First-principles data

vdW-DF2 predicts that B1 strontium monoselenide has a K_0 of 40 GPa. In the lab, SrSe (Fm-3m) shows a bulk modulus of 45 GPa (powder, high-pressure X-ray diffraction).
r²SCAN gives GaAgPd5 (P4/mmm) an ε′(633 nm) of -6.9 and an ε_2 at 633 nm of 17.
PBE0 predicts that the complex formed by a zinc self-interstitial and silver on the zinc site in zinc monoxide (ZnO) has a complex binding energy (positive = bound) for (Ag_Zn–Zn_i)^{+} from Ag_Zn^{-} + Zn_i^{2+} of 2.04 eV.
HISS+SOC predicts that InLiRbCsH6 (P3m1) (+0.8% equibiaxial strain in (0001)) has a theoretical lowest direct band-gap energy E_dir of 3.046 eV.